Calculated properties

With DFT (r2SCAN), we obtain for CdGa₂SiP₄ (I4̄2m) a r2SCAN-calculated ε_inf of 9.69.
Calculations on Y₂NiIr₃P₄ (P4̄m2) with DFT (r2SCAN) yield a principal component of the electric field gradient at the yttrium site of 1.06 ×10²¹ V/m², an EFG asymmetry parameter η at the Y site of 0.66, a principal component of the electric field gradient at the nickel site of 1.45 ×10²¹ V/m², an EFG asymmetry parameter η at the Ni site of 0.00, an absolute value of eQV_zz/h at the nickel nucleus of 5.69 MHz and a maximum nickel nuclear quadrupole resonance (NQR) frequency of 2.84 MHz.
Calculations on cubic BP(111)B with a cubic NiSi₂(111) overlayer, coincidence cell 2 with r²SCAN+rVV10 (remark: this method failed a lab check: work of separation) yield a work of separation per unit area of 2.10 J/m2.
Calculations on Ni₂FeGe (P4/mmm) with DFT (r2SCAN) yield an E_form of -0.14 eV per atom. In experiments on Ni2FeGe (alloy, Pm-3m), the formation enthalpy is -103.2 kJ/mol (high-temperature direct reaction calorimetry).
With DFT (r2SCAN), we obtain for U₃Pt₃Sb₄ (I4̄3d) a m*_DOS (electrons) of 5.3 m0, an electron effective density of states (Nc) at 300 K of 3.1e+20 per cm³, a spacing of the two lowest conduction bands in the spin channel of the CBM of 0.01 eV, an effective mass of a hole (m*h) of 1.2 m0, a valence band DOS mass of 1.1 m0 and an effective DOS Nv (T = 300 K) of 2.8e+19 per cm³.
With r²SCAN+rVV10, we obtain for Co(CH₄N₂S)₂(SCN)₂ (P1̄) a V/N of 11.8 Å^3/atom. When Co(CH4N2S)2(SCN)2 (P-1) is measured, the volume is 12.28 Å³/atom (293 K, diffraction).
Calculations on FeGe (I4/mmm) with DFT (r2SCAN) yield a shortest Fe–Ge bond length of 2.49 Å.
Calculations on V2OF5 (P1) with r²SCAN+U yield a m*_DOS (electrons) of 12 m0, an electron effective density of states (Nc) at 300 K of 9.9e+20 per cm³, a spacing of the two lowest conduction bands in the spin channel of the CBM of 0.37 eV, a separation between the spin-up and spin-down conduction band minima of 1.01 eV, an effective mass of a hole (m*h) of 6.9 m0 and a valence band DOS mass of 7.8 m0.
Calculations on the (101̄0) Zr₂Ta₃Ir surface (P6₃/mmc) (14.3 Å film) with r²SCAN+SOC yield an electronic density of states near the Fermi level (within about 0.2 eV) of 0.951 states/eV per atom.
Calculations on a cubic YZn(100)/rhombohedral LiCoO₂(101̄4) stack with r²SCAN+rVV10 with HSE06 band edges (remark: this method failed a lab check: a barrier's change between two metals on one substrate) yield an Ec − EF at the interface of 1.43 eV and an EF − Ev at the interface of 2.82 eV.
With hybrid DFT (HSE06), we obtain for CaRuAl₂ (P4/mmm) a bulk modulus of 92 GPa.
Calculations on the (101̄2) HoAgSn surface (P6₃mc) (top layer Sn, then Ag and 2 Ho) with DFT (r2SCAN) yield a work function Φ of 4.06 eV.
Calculations on arsenopyrite-type RhSb₂ (-2.4% uniaxial strain along [100]) with DFT (r2SCAN) yield a first-shell Sb bond distance (max.) of 2.854 Å and a mean strain normal to the load axis of 0.681 %.
With r²SCAN with HSE06 band edges, we obtain for N on O's site in BaDy2PdO5 (P4/mbm) (site 8k at 0.36 0.86 0.26, in the growth that favours it most) a defect formation energy at mid-gap of 3.75 eV.
With hybrid DFT (HSE06), we obtain for the (011̄2) ordered Ba₃.₅Ca₀.₅IrO₆ surface (R32) (top layer 2 Ba (out of Ba₃Ca), then O, from the bulk band edges) (remark: The ionisation energy lies outside the usual range, so it may be wrong) a surface ionization potential of 1.91 eV.
With r²SCAN+U, we obtain for Cs₂KU₂O₇ (Cmcm) an E above hull of 28 meV per atom and a volumetric mass density of 6.61 g cm⁻³.